{"compound": "Co2Al5 intermetallic", "space_group": "No. 194", "method": "r2SCAN+rVV10", "longitudinal acoustic velocity (vL) [km s⁻¹]": 7.76, "shear sound velocity [km s⁻¹]": 4.64, "characteristic Debye temperature Θ [K]": 642, "lab value": "Debye temperature 601 K (single crystal, calorimetric, relaxation calorimetry)"}
{"compound": "cesium copper chloride (Cs2CuCl4)", "space_group": "No. 62", "method": "optB88-vdW", "longitudinal acoustic velocity (vL) [km s⁻¹]": 2.59, "shear sound velocity [km s⁻¹]": 1.24, "characteristic Debye temperature Θ [K]": 128}
{"compound": "V2CAs", "space_group": "P63/mmc", "method": "PBE+D3", "longitudinal acoustic velocity (vL) [km s⁻¹]": 7.59, "shear sound velocity [km s⁻¹]": 4.36, "characteristic Debye temperature Θ [K]": 633, "lab value": "Debye temperature 444 K (211 MAX phase, calorimetric)"}